Simulation summary

La3BiPO (P21/m); r²SCAN+rVV10; energy above hull 47 meV/atom; cohesive energy 5.68 eV/atom; states at Fermi level 0.43 per eV per atom; unenhanced Sommerfeld coefficient 6.12 mJ/(mol K²); density 6.28 g/cm³; formation energy with spin-orbit coupling -2.075 eV/atom
NiAgIn2 (Imm2); DFT (r2SCAN); energy above hull 102 meV/atom; cohesive energy 3.14 eV/atom; states at Fermi level 0.47 per eV per atom; unenhanced Sommerfeld coefficient 4.44 mJ/(mol K²); density 8.74 g/cm³
amorphous Ge27Te73; r²SCAN+rVV10 (remark: a learned potential made the glass); vibrational entropy at 300 K 5.77 k_B per atom; zero-point energy 19.6 meV/atom
Ta3W2Mo (P4/mmm); PBEsol+DMFT; electronic heat capacity coefficient γ 10.878 mJ/(mol K²)
LaAu3Al4 (P4/mmm); DFT (r2SCAN); energy above hull 1 meV/atom; cohesive energy 4.27 eV/atom; states at Fermi level 0.44 per eV per atom; unenhanced Sommerfeld coefficient 8.32 mJ/(mol K²); density 8.74 g/cm³; formation energy with spin-orbit coupling -0.742 eV/atom
DyNiSb2 (P4/nmm); DFT (r2SCAN) (remark: 4f levels left out); energy above hull 62 meV/atom; states at Fermi level 0.55 per eV per atom; unenhanced Sommerfeld coefficient 5.16 mJ/(mol K²); density 8.75 g/cm³; formation energy with spin-orbit coupling -0.755 eV/atom
CsCl-type NiGa; DFT (r2SCAN); isochoric heat capacity (50 K) 14.6 J/(mol K); isochoric heat capacity (100 K) 32.8 J/(mol K); isochoric heat capacity (200 K) 44.4 J/(mol K); isochoric heat capacity (298 K) 47.2 J/(mol K); isochoric heat capacity (600 K) 49.2 J/(mol K); isochoric heat capacity (1000 K) 49.6 J/(mol K)
Co2GaAl (P4/mmm); PBEsol+DMFT; electronic heat capacity coefficient γ 5.832 mJ/(mol K²)
RuCrAs2 (Pmc21), using the RuCrP2 cell parameters; PBEsol+DMFT; electronic heat capacity coefficient γ 8.160 mJ/(mol K²)
Mn2ZrTe4 (C2/m); r²SCAN+rVV10; energy above hull 48 meV/atom; cohesive energy 4.00 eV/atom; states at Fermi level 0.06 per eV per atom; unenhanced Sommerfeld coefficient 0.91 mJ/(mol K²); density 6.25 g/cm³; formation energy with spin-orbit coupling -0.724 eV/atom
ScHfAg4 (P4/mmm); DFT (r2SCAN); energy above hull 37 meV/atom; cohesive energy 3.80 eV/atom; states at Fermi level 0.27 per eV per atom; unenhanced Sommerfeld coefficient 3.84 mJ/(mol K²); density 9.82 g/cm³; formation energy with spin-orbit coupling -0.153 eV/atom
FeCo2Rh9 (P4/mmm); DFT (r2SCAN); energy above hull 32 meV/atom; cohesive energy 5.28 eV/atom; states at Fermi level 0.85 per eV per atom; unenhanced Sommerfeld coefficient 24.1 mJ/(mol K²); density 11.39 g/cm³
MgHf3N (Pm-3m); DFT-PBEsol; lowest optical phonon at the zone centre (negative if imaginary) 131.6 cm⁻¹; mean linear thermal expansion coefficient at 300 K 6.824 10⁻⁶/K; mean Grüneisen parameter at 300 K 1.427; heat capacity at constant pressure at 300 K 112.25 J/(mol K); entropy at 298.15 K 156.15 J/(mol K)
La2Ni9Sb (Cmmm); DFT (r2SCAN); energy above hull 70 meV/atom; cohesive energy 4.66 eV/atom; states at Fermi level 0.65 per eV per atom; unenhanced Sommerfeld coefficient 18.2 mJ/(mol K²); density 8.65 g/cm³; formation energy with spin-orbit coupling -0.304 eV/atom
Ti5RhPt2 (P-4m2); DFT (r2SCAN); energy above hull 0.0 meV/atom; cohesive energy 5.85 eV/atom; states at Fermi level 0.67 per eV per atom; unenhanced Sommerfeld coefficient 12.56 mJ/(mol K²); density 9.88 g/cm³; formation energy with spin-orbit coupling -0.827 eV/atom
HfGeSi2O8 (Immm); DFT (r2SCAN); mean linear thermal expansion coefficient at 300 K 4.392 10⁻⁶/K; mean Grüneisen parameter at 300 K 1.203; heat capacity at constant pressure at 300 K 198.8 J/(mol K); entropy at 298.15 K 159.4 J/(mol K)
Ti2VO4 (Fdd2), (100) surface plane, thickness t = 4.7 Å; PBEsol+DMFT; electronic heat capacity coefficient γ 18.333 mJ/(mol K²)
LaMn4Al8 (I4/mmm); DFT (r2SCAN); energy above hull 17 meV/atom; cohesive energy 3.85 eV/atom; states at Fermi level 0.34 per eV per atom; unenhanced Sommerfeld coefficient 10.5 mJ/(mol K²); density 4.54 g/cm³
LaNbPO (P4/nmm), (100) surface plane, thickness t = 10.0 Å; PBEsol+DMFT; electronic heat capacity coefficient γ 6.992 mJ/(mol K²)
Y5Cu2Al (I4/mcm); DFT (r2SCAN); energy above hull 25 meV/atom; cohesive energy 4.22 eV/atom; states at Fermi level 1.16 per eV per atom; unenhanced Sommerfeld coefficient 21.84 mJ/(mol K²); density 4.98 g/cm³
GdCoC2 (Cc); PBEsol+DMFT; electronic heat capacity coefficient γ 3.060 mJ/(mol K²)
MoInO4 (I41md); PBEsol+DMFT; electronic heat capacity coefficient γ 14.346 mJ/(mol K²)
As28Ge21Se22Te29 glass; r²SCAN+rVV10 (remark: a learned potential made the glass); vibrational entropy at 300 K 5.11 k_B per atom; zero-point energy 24.9 meV/atom
Ca6Au3Ge5 (Cm); DFT (r2SCAN); energy above hull 6 meV/atom; cohesive energy 3.79 eV/atom; states at Fermi level 0.36 per eV per atom; unenhanced Sommerfeld coefficient 12.0 mJ/(mol K²); density 6.05 g/cm³; formation energy with spin-orbit coupling -0.788 eV/atom
NbCu (P4/mmm); DFT (r2SCAN); lowest optical phonon at the zone centre (negative if imaginary) 182.2 cm⁻¹; mean linear thermal expansion coefficient at 300 K 9.727 10⁻⁶/K; mean Grüneisen parameter at 300 K 1.863; heat capacity at constant pressure at 300 K 49.24 J/(mol K); entropy at 298.15 K 67.66 J/(mol K)
Ba2PdSn3 (Fmmm); DFT (r2SCAN); energy above hull 24 meV/atom; cohesive energy 3.75 eV/atom; states at Fermi level 0.54 per eV per atom; unenhanced Sommerfeld coefficient 7.62 mJ/(mol K²); density 6.15 g/cm³; formation energy with spin-orbit coupling -0.758 eV/atom
BaCaAg2As2 (P-3m1); r²SCAN+rVV10; isochoric heat capacity (50 K) 70.2 J/(mol K); isochoric heat capacity (100 K) 116.4 J/(mol K); isochoric heat capacity (200 K) 139.8 J/(mol K); isochoric heat capacity (298 K) 145.2 J/(mol K); isochoric heat capacity (600 K) 148.2 J/(mol K); isochoric heat capacity (1000 K) 149.4 J/(mol K)
RbFeCrS3 (P21/m); DFT (r2SCAN); energy above hull 14 meV/atom; cohesive energy 4.01 eV/atom; states at Fermi level 0.13 per eV per atom; unenhanced Sommerfeld coefficient 1.80 mJ/(mol K²); density 3.65 g/cm³
YAP (yttrium orthoaluminate) (YAlO3); DFT (r2SCAN); isochoric heat capacity (50 K) 7.5 J/(mol K); isochoric heat capacity (100 K) 27.0 J/(mol K); isochoric heat capacity (200 K) 66.5 J/(mol K); isochoric heat capacity (298 K) 90.0 J/(mol K); isochoric heat capacity (600 K) 114.0 J/(mol K); isochoric heat capacity (1000 K) 120.5 J/(mol K); vs experimental value: heat capacity = 91.3 J/(mol K) (298 K, quoted from Aggarwal et al.)
Ga-1212 Sr2EuCu2GaO7; DFT (r2SCAN); vibrational entropy (50 K) 22 J/(mol K); vibrational entropy (100 K) 83 J/(mol K); vibrational entropy (200 K) 208 J/(mol K); vibrational entropy (298 K) 308 J/(mol K); vibrational entropy (600 K) 512 J/(mol K); vibrational entropy (1000 K) 672 J/(mol K)
HfZr2C2 (C2/m), temperature: 300; PET-OMAD, anharmonic (SCPH), at 300 K, on a structure that the potential relaxed and DFT didn't; volume at 300 K by SCPH in a learned potential 15.24 Å³ per atom; vibrational entropy at 300 K by SCPH in a learned potential 109.0 J/(mol K)
Ta0.63Hf0.37O2.315 glass; r²SCAN+rVV10 (remark: a learned potential made the glass); vibrational entropy at 300 K 2.47 k_B per atom; zero-point energy 70.5 meV/atom